{"compound": "Cu2InO4", "space_group": "I4_1/a", "system": "(211) face, outermost layer O, subsurface O and InO, from the bulk band edges", "method": "hybrid DFT (HSE06)", "E_vac − E_CBM [eV]": 5.00}
{"compound": "La2MgSn", "space_group": "P4/mmm", "method": "DFT (r2SCAN)", "CIELAB lightness L*": 78, "a* value": 1, "yellowness (b*)": 1, "C*": 1}
{"compound": "H2AlCl5", "space_group": "P1", "method": "HSE06+D3", "calculated Eg^dir [eV]": 6.902}
{"compound": "Ni3Ge", "space_group": "Pmmn", "method": "DFT (r2SCAN)", "3d-projected local density of states at the Fermi level per eV per nickel atom": 0.62, "4s-projected local density of states at the Fermi level per eV per germanium atom": 0.040, "4p-projected local density of states at the Fermi level per eV per germanium atom": 0.23}
{"compound": "Mg4CuZn2", "space_group": "R-3m", "method": "DFT (r2SCAN)", "free-carrier plasma frequency [eV]": 6.99, "root-mean-square Fermi velocity [×10⁵ m/s]": 10.5, "product of resistivity and mean free path [×10⁻¹⁶ Ω m²]": 11.1, "smallest intraband plasma frequency [eV]": 6.50, "largest principal plasma frequency [eV]": 7.23, "ρ × λ (best axis) [×10⁻¹⁶ Ω m²]": 10.4}
{"compound": "C2H9Cl2NNiO4", "space_group": "P2_1", "method": "r²SCAN+U+rVV10", "Pugh's ratio B/G": 2.10, "longitudinal sound velocity [km/s]": 4.78, "transverse speed of sound [km/s]": 2.58, "Debye sound velocity vD [km/s]": 2.88, "TD [K]": 405, "κ_min [W/mK]": 1.2}
{"compound": "Ba3SnTeS4", "space_group": "Cmcm", "system": "CB electrons", "method": "HSE06+SOC", "Seebeck coefficient S at T = 900 K and doping concentration 1e+18 cm⁻³ [μV/K]": -598, "Seebeck coefficient S at T = 900 K and doping concentration 1e+19 cm⁻³ [μV/K]": -400, "Seebeck coefficient S at T = 900 K and doping concentration 1e+20 cm⁻³ [μV/K]": -212, "Seebeck coefficient S at T = 900 K and doping concentration 1e+21 cm⁻³ [μV/K]": -72}
{"compound": "Sb2AsO2", "space_group": "C2/m", "method": "r²SCAN+D3(BJ)", "calculated VBM–CBM gap [eV]": 0.43}
{"compound": "Mn", "space_group": "Im-3m", "method": "r²SCAN+rVV10", "volume [Å³ per atom]": 14.7, "experiment": "Mn (I-43m): volume 12.20 Å³/atom (diffraction)"}
{"compound": "InI", "space_group": "Cmcm", "system": "CB electrons", "method": "r²SCAN+SOC", "(S²σ/τ)_max at T = 300 K subject to abs(S) ≥ 100 μV/K [×10¹⁰ W/(m K² s)]": 4.5, "(S²σ/τ)_max at T = 600 K subject to abs(S) ≥ 100 μV/K [×10¹⁰ W/(m K² s)]": 16}
{"compound": "Na4ZnTeO6", "space_group": "C2", "method": "DFT (r2SCAN)", "DOS effective mass md* of the conduction band [mₑ]": 0.41, "effective density of states in the conduction band at 300 K [cm⁻³]": 6.5e+18, "E_CB2 − E_CB1 [eV]": 3.84, "effective mass of holes [mₑ]": 11, "density of states effective mass of holes [mₑ]": 19, "Nv at 300 K [cm⁻³]": 2e+21}
{"compound": "Cr8Se13", "space_group": "P3", "method": "DFT (r2SCAN)", "calculated VBM–CBM gap [eV]": 0.00}
{"compound": "ordered Si0.5Ge0.1Sn0.4", "space_group": "I-4m2", "system": "4 GPa", "method": "hybrid DFT (HSE06)", "minimum optical phonon frequency ω_min at the Γ point (imaginary modes negative) [1/cm]": 58.42}
{"compound": "Sc4In3N7", "space_group": "R3m", "system": "-3% [0001] uniaxial strain", "method": "DFT (LDA)", "calculated Eg^dir [eV]": 1.375}
{"compound": "SrRhZnSi2", "space_group": "I-4m2", "method": "DFT (r2SCAN)", "zz component of the Zn electric-field-gradient tensor in its principal axis system [×10²¹ V/m²]": 0.10, "ηQ(Zn)": 0.00, "size of the Zn NMR quadrupolar coupling CQ [MHz]": 0.304, "Zn NQR frequency ν_NQR (highest line) [MHz]": 0.091, "zz component of the Si electric-field-gradient tensor in its principal axis system [×10²¹ V/m²]": 2.11, "ηQ(Si)": 0.83}
{"compound": "PuSbI6", "space_group": "C2", "method": "r²SCAN+rVV10", "exfoliation energy [meV/Å^2]": 11.3, "exfoliation energy per atom [meV/atom]": 70, "exfoliation energy for a more favorable stacking order [meV/Å^2]": 11.6}
{"compound": "Sc3Ni2Zn4", "space_group": "C2/m", "method": "DFT (r2SCAN)", "unscreened intraband plasma energy [eV]": 3.61, "smallest eigenvalue of the unscreened plasma frequency tensor [eV]": 2.40, "lowest bulk plasmon energy [eV]": 13.68, "−Re(ε)/Im(ε) at a wavelength of 633 nm": 0.42, "solar absorptance of an opaque sample [%]": 37, "luminous transmittance T_lum for a 10 nm thin film [%]": 30}
{"compound": "La3Pt4As2", "space_group": "C2/m", "method": "DFT (r2SCAN)", "imaginary part of the dielectric constant due to interband transitions at 0.5 eV": 30, "imaginary part of the dielectric constant due to interband transitions at 0.75 eV": 28, "imaginary part of the dielectric constant due to interband transitions at 1 eV": 25, "imaginary part of the dielectric constant due to interband transitions at 1.25 eV": 22, "imaginary part of the dielectric constant due to interband transitions at 1.5 eV": 20, "imaginary part of the dielectric constant due to interband transitions at 2 eV": 17}
{"compound": "Te0.8S0.12Ga0.08 glass", "method": "r²SCAN with HSE06's shift", "remark": "a learned potential made the glass", "real part of the refractive index at 1550 nm": 4.631}
{"compound": "CsVCl3", "space_group": "P6_3/mmc", "system": "+1.5% equibiaxial strain in (0001), other strain components zero", "method": "vdW-DF2", "remark": "doubtful: the run may have ended in a false, metastable or unconverged electronic or spin state", "maximum site-projected spin moment [Bohr magnetons]": 2.111, "experiment": "unstrained CsVCl3 (CsNiCl3 type, P63/mmc): ordered moment 1.9 μB (single crystal, for V, extrapolated to 0 K)"}
{"compound": "NbMoCu", "space_group": "P4/nmm", "method": "hybrid DFT (HSE06)", "calculated VBM–CBM gap [eV]": 0.00}
{"compound": "CsSb2", "space_group": "C2/m", "method": "r²SCAN+rVV10", "electron effective mass me* along the b direction [mₑ]": 0.18, "conduction-band effective mass normal to the (001) plane [mₑ]": 0.69, "effective electron mass in the a direction [mₑ]": 1.3}
{"compound": "ZrIrGa4", "space_group": "Cmcm", "method": "DFT (r2SCAN)", "unscreened intraband plasma energy [eV]": 3.88, "smallest eigenvalue of the unscreened plasma frequency tensor [eV]": 2.86, "lowest bulk plasmon energy [eV]": 16.67, "solar absorptance of an opaque sample [%]": 40, "luminous transmittance T_lum for a 10 nm thin film [%]": 17, "bandwidth of hyperbolic dispersion [eV]": 0.00}
{"compound": "ZnPbF6", "space_group": "R-3", "method": "QSGW", "calculated Eg^dir [eV]": 5.641}
{"compound": "Zn2Sn2As3N", "space_group": "C2", "method": "DFT (r2SCAN)", "⟨ωph⟩ [1/cm]": 197, "ΘD from the first moment of the phonon DOS [K]": 377, "widest gap in the phonon density of states [1/cm]": 202, "ZPE [meV/atom]": 36.6, "constant-volume specific heat capacity at 298 K [kJ/(kg K)]": 0.299}
{"compound": "film of cubic GeTe(110) on orthorhombic CaZrO3(001)", "method": "r²SCAN+rVV10 with HSE06 band edges", "VBO (film − the substrate) [eV]": 4.13}
{"compound": "SiO2(amorphous)/HfO2(largely crystalline) with a layer of 50% Ba–50% Ta mixed oxide", "method": "r²SCAN with HSE06's opening", "remark": "a learned potential made the glass", "calculated bandgap (slab calculation) [eV]": 4.705}
{"compound": "LaRhPdGe2", "space_group": "P4/nmm", "method": "isotropic Eliashberg theory in r²SCAN", "isotropic Migdal–Eliashberg critical temperature [K]": 0.3}
{"compound": "FeCoPI", "space_group": "Pmm2", "system": "nanosheet, 2 monolayers", "method": "r²SCAN+rVV10", "cleaving energy [J/m²]": 0.62}
{"compound": "KCd4As3", "space_group": "R-3m", "system": "mobile holes (h⁺)", "method": "r²SCAN+SOC", "remark": "The undoped crystal's own electrons and holes change the coefficient by 10 μV/K or more up to 10¹⁹ per cm³ at 300 K, up to 10²⁰ at 600 K and up to 10²⁰ at 900 K, and the second set's often at heavier doping and lower temperature too. Those values, of which some even have their sign reversed, hang on the gap, and on giving electrons and holes the same relaxation time. r2SCAN usually makes a gap too narrow", "maximum PF/τ at 300 K [×10¹⁰ W/(m K² s)]": 4.0, "maximum PF/τ at 600 K [×10¹⁰ W/(m K² s)]": 13, "maximum PF/τ at 900 K [×10¹⁰ W/(m K² s)]": 26}
{"compound": "Li2ScPuO6", "space_group": "R3", "method": "DFT (r2SCAN)", "energy offset ΔE to the next same-spin valence band [eV]": 0.01}
{"compound": "Zr2O", "space_group": "P-31m", "method": "DFT (r2SCAN)", "4d-projected local density of states at the Fermi level per eV per zirconium atom": 0.44, "2p-projected local density of states at the Fermi level per eV per oxygen atom": 0.022}